scandium aluminate in P6_3cm, #185 by DFT (r2SCAN) → formation energy -3.6 eV/atom
Rb2Si2C8O5 in R3, #146 by r²SCAN+rVV10 → formation energy -1.4 eV/atom
CsCl-type RhMg by MACE-MPA-0 (machine-learned potential) → formation energy -0.5 eV/atom
cubic cadmium sulfide in F-43m, #216 by DFT-PBEsol → formation energy -0.6 eV/atom [observed: formation enthalpy = -148 kJ/mol (at 298 K, by oxide melt solution calorimetry)]
HgZnSe2 in R3m by DFT-PBEsol → formation energy -0.4 eV/atom
Cs2BaO4 in Ibam, #72 by DFT (r2SCAN) → formation energy -1.5 eV/atom
Al5Ni2Ce in Immm, #71 by DFT-PBE → formation energy -0.6 eV/atom
Pd2Pt in Cmmm, #65 by SevenNet-l3i5 (machine-learned potential) → formation energy 0.0 eV/atom
Bi3AgO4I2 in Amm2, #38 by hybrid DFT (HSE06) → formation energy -0.9 eV/atom
Na5PS4Cl2 in Amm2, #38 by r²SCAN+rVV10 → formation energy -1.4 eV/atom
NiMnO(SO4) in C2/m by DFT (r2SCAN) → formation energy -1.5 eV/atom
HfK4O4 in C2/c, #15 by DFT (r2SCAN) → formation energy -2.3 eV/atom
Zn2PF in P2_1, #4 by r²SCAN+rVV10 → formation energy -1.1 eV/atom
VMnTe2 in P-3m1, #164 by DFT (r2SCAN) → formation energy -0.6 eV/atom
Al3CuNi2Sc3 in P-62m, #189 by DFT (r2SCAN) → formation energy -0.6 eV/atom
CuAl2-type Ta2Ni in I4/mcm by DFT-PBE (remark: doubtful: it includes the strain energy of another functional's geometry) → formation energy -0.2 eV/atom
WCl3 in R-3 by r²SCAN+U → formation energy -1.1 eV/atom
RhNiSr2O6 in C2/m, #12 by r²SCAN+U → formation energy -1.9 eV/atom
Ni3Ca4B4N4 in P-42m, #111 by DFT-PBE → formation energy -0.8 eV/atom
beta-Mg2P2O7 in C2/m by r²SCAN+rVV10 → formation energy -2.8 eV/atom
RuNaP in P4/nmm, #129 by DFT (r2SCAN) → formation energy -0.7 eV/atom
Ag2KF4 in I4/mmm, #139 by DFT (r2SCAN) → formation energy -1.7 eV/atom
Be2RuC6N6 in Immm, #71 by r²SCAN+rVV10 → formation energy -0.1 eV/atom
Sn3PdRb in P6_3/mmc, #194 by r²SCAN+rVV10 → formation energy -0.2 eV/atom